Computed values

[r2SCAN, intrinsic part, bands filled at 300 K] cubic ordered VW₀.₅Mo₀.₅ (No. 225): spin Hall conductivity in r2SCAN with the spin along its own flow = 0 ħ/e S/cm, spin Hall conductivity in r2SCAN = -426 ħ/e S/cm
[r²SCAN] La3Rh2PtIn3 (P-62m): shear modulus = 29.4 GPa, Young's modulus = 79.8 GPa, Poisson ratio = 0.36, density = 9.13 g/cm³, hydrostatic bulk modulus = 92.1 GPa, universal anisotropy index = 0.36
[PBEsol+DMFT] Mo3Pt3Co2 (Pmm2), +4.5% shear strain between [001] and [100]: calculated band gap = 0.00 eV
[HSE06+D3] monoclinic lithium azide (No. 12): bulk modulus = 40 GPa [experiment: bulk modulus 19.1 GPa (equation of state)]
[r²SCAN] pyrochlore thulium stannate: volume = 12.4 Å³ per atom
[r2SCAN+U] pyrochlore Yb₂Mn₂O₇: net magnetic moment = 0.73 μB per atom [experiment: saturation moment per atom 0.8364 μB (powder, SQUID saturation magnetisation at 5 K)]
[r²SCAN] rhombohedral Fr₂RaP₂O₆ (No. 166): electrons per atom (filled shells, P 3p) = 1.5, band centre from the valence band top (filled shells, P 3p) = -5.00 eV, electrons per atom (filled shells, O 2p) = 5.2, band centre from the valence band top (filled shells, O 2p) = -2.62 eV
[r2SCAN+rVV10 with HSE06 band edges] Fm3̄m KI(110)/R3̄ MgPdF₆(011̄2): valence offset (film less substrate) = 3.28 eV, conduction offset (film less substrate) = 3.75 eV